First-principles data

We ran HSE06+BSE on Rb3RhH6 (space group Fm-3m) (-1.6% uniaxial strain along [110]) and found that its n_BSE(589 nm) is 2.001.
When the (310) facet of BaPd4Sb4 (space group I4/m) is calculated with r2SCAN, the WF is 3.91 eV.
When the (100) facet of Ba2InSe5Sm (space group Cmc21) (against: water) is calculated with band alignment in G0W0 (on r²SCAN's bands) (remark: 4f levels left out), the surface quasiparticle ionisation energy (IE) from G_0W_0 is 5.97 eV, the E_vac − E_CBM (G_0W_0) is 3.54 eV, the height of the G0W0 conduction band minimum above the proton reduction level at pH 7 is 0.48 eV, the OER overpotential χ(O₂) supplied by the G₀W₀ valence band edge at pH 7 is 0.72 eV and the G0W0 limiting driving force for water splitting at pH 7 is 0.48 eV.
We ran r²SCAN+U on CuDy2Ge4O12 (space group P-1) (remark: 4f levels left out) and found that its computed E_gap is 2.63 eV.
We ran B3LYP on manganese niobate (space group Pbcn) and found that its lattice constant a is 14.518 Å, its cell length b is 5.856 Å and its lattice parameter c is 5.117 Å. Measurements on it find a = 14.424, b = 5.761, c = 5.084 Å (diffraction, on the paper's own axes).
When fluorite-type cobalt disilicide (space group Fm-3m) is calculated with r²SCAN+DMFT at 600 K with a fixed double counting, the relative DMFT spectral weight of the magnetic ions at the poorer gap edge (taken as 0 for no gap or a gap set by a wide band) is 0.00 %.
When AsCsCuRb (space group Ama2) is calculated with r²SCAN+rVV10 shifted to the HSE06 gap, the static refractive index n(0) is 2.52, the clamped-ion dielectric permittivity ε(∞) is 6.34, the n(589 nm) is 3.16, the optical birefringence (λ → ∞) is 0.309, the 589 nm birefringence is 0.745 and the direct-transition absorption onset at α = 1 × 10⁴ cm⁻¹ is 1.97 eV.
We ran HSE06 on V(O)-N(O) in cuprite (cuprous oxide) and found that its spin magnetic moment in the 0 charge state is 1 μB and its spin magnetic moment in the -1 charge state is 0 μB.
When a V(F) center in AgBiF4 (space group P4/mmm) is calculated with r²SCAN with HSE06 band edges, the emission bandwidth at room temperature for hole capture by a center of charge -1 is 0.63 eV.
When Sr3CaMnO6 (space group R-3c) (at 600 K) is calculated with r²SCAN+U, the cubic anharmonicity of the forces at classical thermal amplitudes as a percentage of the harmonic term is 19, the four-phonon share of heat-carrying phonon scattering in per cent is 9 and the percent of lattice heat conduction due to interband phonon tunneling is 17.
When Pd2Sc2Si (space group C2/c) is calculated with r2SCAN, the orbital-resolved DOS at E_F for Sc 3d (eV⁻¹ per Sc atom) is 0.66, the orbital-resolved DOS at E_F for Pd 4d (eV⁻¹ per Pd atom) is 0.13 and the orbital-resolved DOS at E_F for Si 3p (eV⁻¹ per Si atom) is 0.31.
When Ga2In4P5Sb (space group C2/m) is calculated with PBEsol, the volume per atom is 20.1 Å³ per atom.